Crystal; Space group; Case; Theory; Remark; Result; experimental value
ZnSe; F-43m; on the lattice of ZnS; DFT-PBEsol; -; "avg. NN distance r_NN 2.321 Å; mean bond length between the Se site and its 4 nearest neighbours 2.321 Å"; -
TaBO4; I41/amd; -; r2SCAN, harmonic; -; "r2SCAN wavenumber of the lowest Γ-point optical phonon (negative when imaginary) 162 1/cm; frequency of the top phonon branch at Γ at the r2SCAN level, ignoring LO-TO splitting 1004 1/cm; r2SCAN frequency of the softest cell-doubling mode (imaginary shown as negative) 100 1/cm; phonon ω_min (r2SCAN, negative if imaginary, else 0) 0 1/cm; maximum phonon energy ħω_max (r²SCAN) 1165 1/cm; average phonon frequency ⟨ω⟩ calculated with r2SCAN 545 1/cm"; -
Al3P2Sb; #119; +0.8% biaxial strain in the (001) plane; RPBE; doubtful; hole eff. mass (directional harmonic avg.) 0.287 mₑ; -
cubic rubidium selenide; -; -; revTPSS; -; average volume per atom 44 Å³/atom; volume = 42.97 Å³/atom (diffraction)
palladium indium oxide (Pd2In2O7); #227; -; DFT-HSE06; -; calculated electronic band gap 3.4 eV; -
YMg intermetallic; #227; -; DFT-r2SCAN; -; net magnetic moment μ 0.0 Bohr magnetons per atom; -
KSi2N3; #14; -; DFT-HSE06; -; formation energy from the elements -0.9 eV atom⁻¹; -
Zr2Co3Ge; P63/mmc; -; DFT-PBE; -; average volume per atom 14 Å³/atom; -
LiMgPdCd intermetallic; #216; -; PET-OMAD-S (machine-learned potential); -; average volume per atom 16 Å³/atom; -
potassium thorium selenide (KTh2Se6); #71; -; r2SCAN+rVV10; -; "hyperbolic window width ΔE 1.63 eV; CIELAB chroma C*_ab 10; L* 61; a* value 4; CIELAB yellow-blue coordinate b* 9; lowest of the three principal plasma energies 0.16 eV"; -
yttrium gallium nitride (YGa4N5); #166; -; PET-OMat-S (machine-learned potential); -; minimum optical phonon frequency ω_min at the Γ point (imaginary modes negative) -37.09 1/cm; -
rock-salt tantalum carbide; #225; at 6 GPa; DFT-PBEsol; -; "D(E) averaged from about 0.2 eV below to about 0.2 eV above E_F 0.302 states/eV per atom; mean carrier speed at the Fermi energy 9.959 10⁵ m/s; G_VRH 238.9 GPa; polycrystalline Young's modulus (Hill) 590.4 GPa; C11 831.1 GPa; C12 142.9 GPa"; "TaC (B1, Fm-3m) at ambient pressure: C11 = 550 GPa (single crystal, neutron data), C12 = 150 GPa (single crystal, neutron data); TaC (Fm-3m) at ambient pressure: shear modulus = 216 GPa (room-temperature experiment of Brown et al. 1966), Young's modulus = 560 GPa"
K4Li3Be3(BF4)F12; #218; -; r2SCAN+rVV10; -; "crystallographic density D_x 2.20 g/cm3; cohesive energy 4.82 eV atom⁻¹"; -
ZnTe; Cmcm; -; r2SCAN+rVV10; -; "crystallographic density D_x 6.60 g/cm3; formation energy ΔE_cp relative to the most competing phases 271 meV/atom; cohesive energy 2.36 eV atom⁻¹; N(E_F) 0.26 per eV per atom"; "ZnTe (F-43m): cohesive energy = 2.28 eV per atom (heats of formation); ZnTe (zincblende, F-43m): density = 5.64 g/cm³"
Ba2LaTaO6; I4/m; -; DFT-r2SCAN; -; net magnetic moment μ 0.0 Bohr magnetons per atom; -
cubic zirconia; -; -; HSE06@PBE; -; calculated lowest direct bandgap 5.708 eV; ZrO2 (monoclinic, P21/c): smallest direct gap = 5.3 eV (electron energy loss spectroscopy)
SbIBr2Cl8; #2; -; r2SCAN+D4; -; net magnetic moment μ 0.0 Bohr magnetons per atom; -
Rb2AuBi intermetallic; #63; -; r2SCAN+rVV10; -; "crystallographic density D_x 6.28 g/cm3; formation energy ΔE_cp relative to the most competing phases -31 meV/atom; cohesive energy 2.49 eV atom⁻¹"; -
Ba2IrH5; I4mm; -; DFT-HSE06; -; calculated electronic band gap 0.8 eV; -
lithium hexafluoroferrate; #146; double counting: following, kelvin: 600; PBEsol+DMFT at 600 K, paramagnetic; -; "paramagnetic DMFT band gap 6.0 eV; maximum persistent local magnetic moment along one axis in the paramagnetic state (DMFT) 4.8 Bohr magnetons; maximum DMFT instantaneous local moment √⟨m_z²⟩ 4.83 Bohr magnetons"; -
Y2ZrO5; Cmc21; -; DFT-HSE06; -; calculated direct gap E_g^dir 6.16 eV; -
TiMo intermetallic; #227; -; PBEsol with the coupling to phonons; -; γ 14.94 mJ/(mol K²); -
AlBPSb; #156; -; DFT-PBEsol; without LO-TO splitting; ω_max(Γ) 660 1/cm; -
Ag; Fm-3m; at 4.5 GPa; DFT-PBEsol; -; "electron-phonon interaction constant lambda 0.109; conduction-electron mean free path at room temperature 58.29 nm"; Ag (Fm-3m) at ambient pressure: electron–phonon coupling constant = 0.1 (empirical, from tunnelling, Tc and specific heat)